Computed values

C9H6FeO8 (space group P-1) was studied in r²SCAN+rVV10, where its hole effective mass along a direction 22° from [101] equals 7.7 m0 and its hole effective mass along a direction 27° from [1−1−1] equals 16 m0.

HNO5Si3 (space group Fmm2) was studied in r²SCAN+rVV10, where its cell volume per atom equals 16 A^3/atom.

Within DFT (r2SCAN), Ir2LaSb2 (space group P4/nmm) is found to have a total spin moment M_spin with spin–orbit coupling (SOC) of 0.33 μB per formula unit.

Within r²SCAN+rVV10, Br8Cs2Np (space group C2/m) is found to have an effective mass of holes within the layers of 4.7 m0, a valence band DOS mass of 5.3 m0, a 300 K effective density of valence-band states NV of 3.1e+20 cm^-3, a separation of the two highest valence bands in the VBM spin channel of 0.01 eV and a magnitude of the VBM offset between spin channels of 0.13 eV.

Within rVV10+U, cubic perovskite SrFeO3 (space group Pm-3m) is found to have a cell volume per atom of 12 A^3/atom.

Within r²SCAN with HSE06 band edges, substitutional lanthanum on the strontium site in B6Ba6O18SrZr (space group R-3) (remark: further charges may be stable) is found to have a (0/+) thermodynamic transition level above the valence band edge of 4.46 eV and a (0/+) thermodynamic transition level below the conduction band edge of 1.42 eV.

Within hybrid DFT (HSE06), substitutional gallium on the indium site in Bi3InSe6 (space group Cmc21) (substituted fraction x = 1/4) is found to have a calculated largest energy gap near the Fermi level of 1.468 eV and a calculated energy gap between occupied and unoccupied states of 1.468 eV. In the lab, Bi1.5In0.5Se3 (alloy, R-3m) shows a band gap of 0.6 eV (film, optical).

Within r²SCAN+rVV10, ZnAs2O4 (space group P21/c) is found to have an elastic tensor component C44 of 12.7 GPa, an elastic tensor component C55 of 18.1 GPa, an elastic tensor component C66 of 31.1 GPa, an elastic tensor component C15 of -3.9 GPa, an elastic tensor component C25 of 1.1 GPa and an elastic tensor component C35 of -3.0 GPa.

The (301) face of As2LuNi4 (space group P42/mnm) (treated as non-magnetic) was studied in DFT (r2SCAN), where its vacuum work function equals 4.2 eV.

InRu3Zr2 (space group P4/mmm) was studied in DFT (r2SCAN), where its ρλ along the worst axis equals 15.4 ×10⁻¹⁶ Ω m².

Holes in Ge3S14Y6 (space group P3) was studied in r²SCAN + SOC (remark: The undoped crystal's own electrons and holes change the coefficient by 10 μV/K or more up to 10¹⁸ per cm³ at 900 K, and the second set's often at heavier doping and lower temperature too. Those values hang on the gap, and on giving electrons and holes the same relaxation time. r2SCAN usually makes a gap too narrow. HSE06 gives these bands a gap of 1.98 eV; The holes are so heavy that they may hop rather than move in bands, which the calculation assumes), where its Seebeck coefficient at 600 K and a carrier concentration of 1e+18 cm⁻³ equals 747 μV K⁻¹, its Seebeck coefficient at 600 K and a carrier concentration of 1e+19 cm⁻³ equals 548 μV K⁻¹, its Seebeck coefficient at 600 K and a carrier concentration of 1e+20 cm⁻³ equals 348 μV K⁻¹ and its Seebeck coefficient at 600 K and a carrier concentration of 1e+21 cm⁻³ equals 133 μV K⁻¹.

Within DFT (r2SCAN), PtCu4Au (space group Pmmm) is found to have an unscreened plasma frequency of 6.38 eV, a Fermi velocity vF (rms) of 8.48 ×10⁵ m/s, a λ × ρ0 of 10.7 ×10⁻¹⁶ Ω m², a minimum plasma frequency of 6.30 eV, a maximum plasma energy ħω_p of 6.47 eV and a ρλ along the most favorable axis of 9.93 ×10⁻¹⁶ Ω m².

Within DFT (r2SCAN), Ca2InPd5Zn2 (space group P4/mbm) is found to have a cell volume per atom of 18 A^3/atom.

IrMg2Rh9 (space group P4/mmm) was studied in DFT (r2SCAN), where its imaginary part of the interband dielectric function at 0.5 eV equals 181, its imaginary part of the interband dielectric function at 0.75 eV equals 108, its imaginary part of the interband dielectric function at 1 eV equals 84, its imaginary part of the interband dielectric function at 1.25 eV equals 68, its imaginary part of the interband dielectric function at 1.5 eV equals 50 and its imaginary part of the interband dielectric function at 2 eV equals 29.

AsKO2 (space group Pbcm) was studied in DFT (r2SCAN), where its pressure shift rate of the highest-frequency vibrational mode equals 6.0 cm-1/GPa, its mode Grüneisen parameter of the highest-frequency phonon equals 0.15, its minimum Grüneisen coefficient of vibrational modes with wavenumbers of at least 50 cm-1 equals 0.1 and its modulus of volume elasticity equals 21 GPa.

F6Ni2Pd (space group P42/mnm) was studied in r²SCAN+U, where its closest Ni–F contact distance equals 2.01 Å and its closest Pd–F contact distance equals 2.14 Å.